- BaSrIn (I4mm): DFT (r2SCAN) computed VBM–CBM gap 0.00 eV
- AgAlGeSe3S (P1): DFT (PBEsol) bulk modulus B_0 37 GPa
- TeSe (P1): r2SCAN+rVV10 total magnetic moment per atom 0.00 μB per atom
- rhombohedral As(0001)/cubic ScN(100) junction: r2SCAN+rVV10 shortest interfacial contact distance 2.99 Å, interface dipole potential 0.63 eV
- C₅H₁₂ClN₃O₂ (P2₁): r2SCAN+rVV10 main component V_zz of the EFG tensor at Cl -3.07 ×10²¹ V/m², Cl quadrupolar asymmetry parameter η_Q 0.46, absolute value of eQV_zz/h at the chlorine nucleus 6.07 MHz, highest-frequency Cl NQR line 3.14 MHz
- Ga₅N₄As (R3m): DFT (PBEsol) (remark: doubtful: it relaxed to a cell whose proportions differ from the given one's by over 8%) DOS near E_F (about ±0.4 eV) 0.129 states/eV per atom
- spinel Co3Se4 (Fd-3m): DFT (r2SCAN) nearest-neighbour bond length d(Co–Se) 2.37 Å
- Mn₅Ge₃ (P6₃/mcm), temperature: 300 K: DFT (r2SCAN) (remark: metallic, and in good metals electrons carry most of the heat; the lattice part leaves out scattering by electrons, so may be too high) κ_e at 300 K (Wiedemann–Franz, PBEsol) 7.7 W/(m K), lattice thermal conductivity along the a axis 4.5 W/(m K), LTC along the b-axis 4.5 W/(m K), LTC along the c-axis 7.1 W/(m K)
- Zr5Pb3Sb (P63/mcm), neutral Zr vacancy (7-fold site), 36-atom cell, from the pure elements: hybrid DFT (HSE06) (remark: doubtful: it includes the strain energy of another functional's geometry) defect formation energy 2.02 eV
- Y₂Co₅Ni₅ (Pmmm): DFT (r2SCAN) g(E_F) 0.67 per eV per atom
- Pr₄Bi₃ (I-43d), (110)-oriented surface, top layer half a plane of Pr, then Bi: r2SCAN+rVV10 outward relaxation of surface Pr atoms relative to the slab center -0.34 Å
- KHSe (Cc): HSE06+BSE binding energy of the first direct exciton 1.428 eV, E_opt (first bright exciton) 2.282 eV
- Ba₂WO₅ (Pnma), hole transport: r2SCAN+SOC (remark: The holes are so heavy that they may hop rather than move in bands, which the calculation assumes) maximum PF/τ at 300 K 10 ×10¹⁰ W/(m K² s), maximum PF/τ at 600 K 12 ×10¹⁰ W/(m K² s), maximum PF/τ at 900 K 12 ×10¹⁰ W/(m K² s)
- Y₂AgAl₃ (Cm), wavelength: 633, thickness: 10: PBEsol, for the best-conducting or the mean polarisation (remark: above a zero of ε1 at 1.07 eV that is too damped to count) lowest plasmon energy for the most conductive or the average polarisation 12.87 eV
- RbNdW₂O₈ (C2/c): DFT (r2SCAN) wavenumber of the most intense infrared band 763 cm-1, integrated intensity of the strongest infrared absorption band 2507 km/mol, total IR intensity 11148 km/mol, ω_LO,max 942 cm-1
- face-centered cubic palladium, +1.6% strain applied along the [111] axis: optB88-vdW DOS near E_F (about ±0.2 eV) 2.303 states/eV per atom, average Fermi velocity 2.784 10⁵ m/s, direction-averaged ω_p 7.096 eV, in-plane Drude plasma frequency 7.228 eV, Drude plasma energy ħω_p along the c axis 6.826 eV, directionally averaged resistivity–mean free path product 4.396 10⁻¹⁶ Ω m² [expt.: unstrained Pd (Fm-3m): plasma energy = 6.5 eV (crystalline, Drude range up to 0.16 eV, damping 0.16 eV, optical), plasma energy = 5.46 eV (Drude fit by eye to infrared optical constants), plasma energy = 6.5 eV (crystalline, Drude fit)]
- copper(II) chloride (Pnnm): hybrid DFT (HSE06) computed smallest direct gap 2.93 eV
- amorphous Hf60Y40 oxide: r2SCAN with HSE06's shift (remark: a learned potential made the glass) computed Tauc gap energy E_T 5.497 eV, n at 633 nm 2.041
- MnCoAl₂ (P4/mmm), (110)-oriented surface, top layer half a plane of Al, then MnCo: DFT (r2SCAN) surface energy 2.22 J m⁻²
- C₃H₄FeO₅ (Pc): r2SCAN+U+rVV10 shifted to the HSE06 gap E_onset (direct absorption, α = 1/μm) 2.93 eV, computed offset of the absorption onset above the band gap 0.00 eV, E_onset (direct absorption, α = 10/μm) 5.84 eV, linear absorption coefficient (direct transitions, 589 nm) 0.00 per μm, limiting efficiency of a 0.5-micrometre-thick solar cell based on the direct absorption spectrum 3.5 %
- Ti₅Pt₄Ga (P4/mmm): DFT (r2SCAN) DOS at the Fermi level (SOC included) 0.54 per eV per atom
- 8-manganese tetraphosphide, Pt at the Mn position: a hydrogen-like model (on r2SCAN's band mass) (remark: a hydrogen-like estimate) acceptor ionization energy ΔE_A from the valence band edge 0.05 eV
- Ca₆IrAu (P-31c): DFT (r2SCAN) mean Bader atomic volume of calcium 23.6 Å³, mean Bader atomic volume of iridium 73.4 Å³, mean Bader atomic volume of gold 67.4 Å³
- SrSmCuS₃ (Pnma): DFT (r2SCAN) modulus of rigidity (G) 34.0 GPa, elastic modulus 85.3 GPa, transverse contraction ratio 0.25, density 4.88 g/cm^3, bulk modulus B 57.0 GPa, A_U 0.43
- tetragonal ZrO₂(101) on top of tetragonal Ba₂PbO₄(112): r2SCAN+rVV10 with HSE06 band edges valence band offset of ZrO₂ with respect to Ba₂PbO₄ -0.822 eV, conduction band offset of ZrO₂ with respect to Ba₂PbO₄ 2.46 eV
- ilmenite-type MgMnO₃, temperature: 300 K: r2SCAN+U ω at 50% κ_ph accumulation (100 nm grains) 152 cm-1, ω at 90% κ_ph accumulation (100 nm grains) 328 cm-1
- V₃FeCo₄ (I4/mmm), P = 2.5 GPa: DFT (r2SCAN) (remark: doubtful) DOS near E_F (about ±0.4 eV) 0.916 states/eV per atom, largest atomic spin magnetic moment 2.348 Bohr magnetons
- Mg₂Ni₃B (R-3m): hybrid DFT (HSE06) DOS near E_F (about ±0.4 eV) 0.306 states/eV per atom
- NdEuCuS3 (Pnma): DFT (r2SCAN) absolute value of eQV_zz/h at the copper nucleus 11.4 MHz, highest-frequency Cu NQR line 5.74 MHz
- ZrPt2Zn2 (P21/m): DFT (r2SCAN) modulus of rigidity (G) 45.1 GPa, elastic modulus 124 GPa, transverse contraction ratio 0.38, density 12.8 g/cm^3, bulk modulus B 170 GPa, A_U 1.0
- KLuO₂ (P6₃/mmc), P = 10 GPa: AM05 mean atomic volume 13.8 Å^3/atom
- Li₃LaAs₂ (P-3m1), (10-10)-oriented surface, 14.9 Å thin film: vdW-DF2 surface EA 3.78 eV